PBEsol gives SrCuP (P6₃/mmc) a formation enthalpy of -0.86 eV atom⁻¹.
optB88-vdW predicts that Zr3CN2 (I4/mmm) (remark: doubtful: it includes the strain energy of another functional's geometry) has a formation enthalpy of -1.74 eV atom⁻¹.
r2SCAN predicts that LiV₂S₄ (Pnnm) has a formation enthalpy of -1.23 eV atom⁻¹.
r2SCAN predicts that Ti₃Ni₄Sb₄ (I4̄2m) has a formation enthalpy of -0.63 eV atom⁻¹.
r2SCAN gives LiGe (P4/mmm) a formation enthalpy of -0.26 eV atom⁻¹.
rev-vdW-DF2 gives Cs₂Ta₃O₅Cl₇ (Amm2) (spin-restricted) a formation enthalpy of -2.28 eV atom⁻¹.
r2SCAN predicts that G-phase Nb₆Co₁₆Si₇ has a formation enthalpy of -0.47 eV atom⁻¹.
r²SCAN+rVV10 gives BeSb₂ (P4̄m2) a formation enthalpy of 0.43 eV atom⁻¹.
r2SCAN predicts that double perovskite Ba₂YSbO₆ (Fm3̄m) has a formation enthalpy of -2.95 eV atom⁻¹.
r²SCAN+U predicts that spinel Ni₃O₄ has a formation enthalpy of -1.02 eV atom⁻¹.
r2SCAN gives HgBF₄ (P6̄m2) a formation enthalpy of -2.48 eV atom⁻¹.
r²SCAN+U predicts that CoF₃ (C2) has a formation enthalpy of -2.09 eV atom⁻¹. In the lab, CoF3 (R-3c) shows a formation enthalpy of -193.8 kcal/mol (298 K).
TPSS gives In2Al2SbAsP2 (Pmm2) (2 + 2 superlattice) (remark: doubtful: it includes the strain energy of another functional's geometry) a formation enthalpy of -0.27 eV atom⁻¹.
r2SCAN gives Ca₃EuN₂H₂ (R3̄m) a formation enthalpy of -0.81 eV atom⁻¹.
PBEsol gives rock-salt InTe a formation enthalpy of -0.29 eV atom⁻¹. Experiment gives InTe (I4/mcm) a formation enthalpy of -71.2 kJ/mol (298.15 K, direct synthesis in a calorimetric bomb).
PBEsol gives Ir3Pt (Pm-3m) a formation enthalpy of 0.09 eV atom⁻¹.
r²SCAN+U+rVV10 predicts that CsW₂Cl₇ (P4₂/mmc) has a formation enthalpy of -1.29 eV atom⁻¹.
r2SCAN predicts that Cr₂Ni₃B₆ (Amm2) has a formation enthalpy of -0.28 eV atom⁻¹.
r2SCAN predicts that U5ZrC3 (P3m1) has a formation enthalpy of -0.29 eV atom⁻¹.
optB86b-vdW gives (NO2)H4F5 (I-4) a formation enthalpy of -1.26 eV atom⁻¹.
r2SCAN gives CsSn (P42/nmc) a formation enthalpy of -0.34 eV atom⁻¹.
r2SCAN predicts that LiNiPdGe (Pnma) has a formation enthalpy of -0.42 eV atom⁻¹.
r2SCAN predicts that Na₃PdSb (P2₁3) has a formation enthalpy of -0.37 eV atom⁻¹.
r²SCAN+rVV10 gives NbWO₅(ClO₂) (P1) a formation enthalpy of -1.84 eV atom⁻¹.